Simulation summary

r2SCAN+U+rVV10 shifted to the HSE06 gap predicts that monoclinic Al2TiCl8 (P2_1/c) has a threshold energy for direct absorption of 1 per micrometer of 4.59 eV, a calculated absorption threshold measured from the band-gap energy of 1.42 eV, a threshold energy for direct absorption of 10 per micrometer of 6.55 eV, an optical absorption coefficient for vertical transitions at a wavelength of 589 nm of 0.00 per μm and an ideal solar cell efficiency for a 0.5 μm thick absorber with direct absorption only of 0.0 %. r2SCAN meta-GGA predicts that tetragonal LaIn2Ga (P4/mmm) has an In–In nearest-neighbor distance of 3.25 Å and a minimum La–Ga interatomic distance of 3.25 Å. r2SCAN+rVV10 gives triclinic C18H16BrS8 (P-1) an unscreened plasma energy of the conduction electrons of 0.79 eV, an unscreened plasma energy (minimum over polarisation directions) of 0.05 eV, a lowest-energy plasmon of 0.57 eV, a spectral width of the transmission window above the plasmon of 1.99 eV, a total solar absorptance of an opaque surface of 86 % and a daylight transmission at 10 nm thickness of 81 %. r2SCAN+rVV10 predicts that monoclinic Ba6Au2AsI3 (C2/m) has a calculated band-gap energy of 0.10 eV. r2SCAN+rVV10 with HSE06 band edges gives cubic Y2O3 (110) on cubic Rb2TeCl6 (110) a valence band offset of Y2O3 with respect to Rb2TeCl6 of 0.24 eV and a conduction band offset of Y2O3 with respect to Rb2TeCl6 of 2.85 eV. DFT (PBEsol) predicts that rhombohedral Mo5Al2C2N (R-3m) has an E_form of -0.17 eV atom⁻¹. SevenNet-l3i5+D3(BJ) (machine-learned potential) gives a free-standing 2D crystal of trigonal ZrW2O8 (P-3m1) (1L) a cleavage energy of 0.51 J m-2. r2SCAN meta-GGA predicts that Li2SrTa2O7 (Cmcm) has an average Bader charge of Li of 0.91 e, an average Bader charge of Sr of 1.63 e, an average Bader charge of Ta of 3.02 e and an average Bader charge of O of -1.36 e. r2SCAN with HSE06 band edges predicts that Ba substituting for Cs (Ba_Cs) in monoclinic CsSi(P2O7)F (P2_1) (under the most favorable growth conditions for the defect) has an energy of defect formation with the Fermi level at the gap centre of 1.20 eV. r2SCAN meta-GGA predicts that Mg4Pd5Pt4 (I4/m) has a N(EF) of 0.52 per eV per atom. r2SCAN meta-GGA gives LiEr2(SO4)2F3 (Pbcn) a minimum S–O interatomic distance of 1.47 Å, a minimum Li–F interatomic distance of 1.91 Å, a minimum Er–O interatomic distance of 2.21 Å and a minimum Er–F interatomic distance of 2.23 Å. r2SCAN meta-GGA gives orthorhombic BiScO4 (Cmmm) (at T = 600 K) an ω at 50% κph accumulation of 82 1/cm and an ω at 90% κph accumulation of 256 1/cm. HSE06+D3 gives orthorhombic CSe2 (Pnma) a cell volume per atom of 33.3 Å3/atom. In the lab, unstrained FeCo2Ga (Fm-3m) shows a saturation moment per atom of 1.292 μB. DFT-LDA predicts that cubic FeCo2Ga (Fm-3m) (-1.5% uniaxial deformation along [111]) has a net magnetization of 1.23 Bohr magnetons per atom. r2SCAN+U predicts that trigonal LiCeSnBr6 (P-31c) has an energy above the convex hull of 41 meV per atom and a density of 4.23 g/cc. HSE06 hybrid DFT predicts that Ta3In (Cmmm) has a DOS within ~0.2 eV of EF of 0.637 states/eV per atom and a mean Fermi speed of 4.722 10⁵ m/s.